{"compound": "monoclinic La₂Ir₂Si", "space_group": "No. 15", "method": "DFT-r2SCAN", "volume [Å³ per atom]": 21.7}
{"compound": "monoclinic BaCoFeCmO₆", "space_group": "No. 8", "method": "r2SCAN+U", "volume [Å³ per atom]": 11.7}
{"compound": "MgHg4STe4", "space_group": "I-4m2", "system": "+1.5% biaxial strain in the (001) plane", "method": "DFT-HSE06", "volume [Å³ per atom]": 33.3}
{"compound": "orthorhombic Zn₆Te₅Se", "space_group": "No. 23", "method": "Stillinger-Weber (force field)", "remark": "doubtful: it relaxed to a cell whose proportions differ from the given one's by over 8%", "volume [Å³ per atom]": 26.2}
{"compound": "rhombohedral AgHg₃Ti₃NbO₁₂", "space_group": "No. 148", "method": "DFT-r2SCAN", "volume [Å³ per atom]": 11.8}
{"compound": "tetragonal AgIn₅Te₈", "space_group": "No. 111", "method": "DFT-HSE06", "volume [Å³ per atom]": 36.0}
{"compound": "orthorhombic Ca₃SnH₂", "space_group": "No. 63", "method": "DFT-r2SCAN", "volume [Å³ per atom]": 21.9, "expt.": "volume 21.93 Å³/atom (296 K, diffraction)"}
{"compound": "orthorhombic Bi₂CoSbO₈", "space_group": "No. 65", "method": "r2SCAN+U", "volume [Å³ per atom]": 12.8}
{"compound": "monoclinic MgAg₂SiTeSe₃", "space_group": "No. 9", "method": "PET-OMAD-S (machine-learned potential)", "volume [Å³ per atom]": 26.3}
{"compound": "RbCo3O6", "space_group": "C2/m", "system": "-2% biaxial strain in the (010) plane", "method": "DFT-PBEsol", "volume [Å³ per atom]": 12.9}
{"compound": "wurtzite-stannite Cu₂CdGeS₄", "system": "(010) plane strained biaxially by +1%", "method": "DFT-PBEsol", "volume [Å³ per atom]": 19.6, "expt.": "unstrained Cu2CdGeS4 (Pmn21): volume 19.85 Å³/atom (diffraction)"}
{"compound": "tetragonal CaH₂", "space_group": "No. 136", "method": "SevenNet-0 (machine-learned potential)", "volume [Å³ per atom]": 15.7, "expt.": "CaH2 (Pnma): volume 12.25 Å³/atom (150 K, diffraction)"}
{"compound": "hexagonal CaPd₂Pt₃", "space_group": "No. 191", "method": "DFT-r2SCAN", "volume [Å³ per atom]": 18.0}
{"compound": "monoclinic La₂Y₂Co", "space_group": "No. 12", "method": "DFT-r2SCAN", "volume [Å³ per atom]": 30.9}
{"compound": "trigonal Sr₉Bi₃N₂", "space_group": "No. 164", "method": "r2SCAN+rVV10", "volume [Å³ per atom]": 31.2}
{"compound": "orthorhombic LaY₄Te₆", "space_group": "No. 63", "method": "r2SCAN+rVV10", "volume [Å³ per atom]": 31.1}
{"compound": "Zn2Ge2PAs3", "space_group": "P1", "system": "-1% uniaxial strain along [100]", "method": "CHGNet 0.3.0 (machine-learned potential)", "volume [Å³ per atom]": 22.9}
{"compound": "Sr2La2O5", "space_group": "Cmcm", "method": "DFT-r2SCAN", "volume [Å³ per atom]": 17.5}
{"compound": "cubic NbRu₂Zn", "space_group": "No. 225", "system": "external pressure of 10 GPa", "method": "DFT-HSE06", "volume [Å³ per atom]": 13.8}
{"compound": "IrCuZnGa", "space_group": "I-4m2", "method": "PET-MAD-S 1.6 (machine-learned potential)", "volume [Å³ per atom]": 13.3}
{"compound": "tetragonal HfIrFeB₂", "space_group": "No. 119", "method": "r2SCAN+rVV10", "volume [Å³ per atom]": 11.2}
{"compound": "Al7Sb5As2", "space_group": "R3m", "system": "+2% biaxial strain in the (0001) plane", "method": "DFT-PBEsol", "volume [Å³ per atom]": 28.2}
{"compound": "trigonal TeBiCl", "space_group": "No. 156", "method": "rev-vdW-DF2", "volume [Å³ per atom]": 32.9}
{"compound": "tetragonal Hf₄NbN₄", "space_group": "No. 87", "method": "DFT-PBEsol", "volume [Å³ per atom]": 12.3}
{"compound": "orthorhombic Gd₄GaSbS₉", "space_group": "No. 41", "method": "HSE06+D3", "volume [Å³ per atom]": 21.3, "expt.": "volume 22.16 Å³/atom (293 K, diffraction)"}
{"compound": "tetragonal LaAgF₄", "space_group": "No. 123", "method": "PET-MAD-S 1.6 (machine-learned potential)", "volume [Å³ per atom]": 15.8}
{"compound": "GeAs2Te4", "space_group": "R-3m", "system": "+2.4% biaxial strain in the (0001) plane", "method": "rVV10", "volume [Å³ per atom]": 29.8}
{"compound": "rhombohedral Tl₂CuMgScTe₄", "space_group": "No. 160", "method": "DFT-r2SCAN", "volume [Å³ per atom]": 31.0}
{"compound": "orthorhombic Ca₂AgIn", "space_group": "No. 51", "method": "DFT-r2SCAN", "volume [Å³ per atom]": 26.6}
{"compound": "monoclinic ordered Y₂GeSe₀.₅S₀.₅", "space_group": "No. 10", "method": "DFT-r2SCAN", "volume [Å³ per atom]": 24.4}
{"compound": "monoclinic ZrNbSe₄", "space_group": "No. 10", "system": "ε_[001] = -3%, uniaxial", "method": "rev-vdW-DF2", "volume [Å³ per atom]": 22.7}
{"compound": "orthorhombic VMoB₃", "space_group": "No. 63", "method": "DFT-r2SCAN", "volume [Å³ per atom]": 8.8}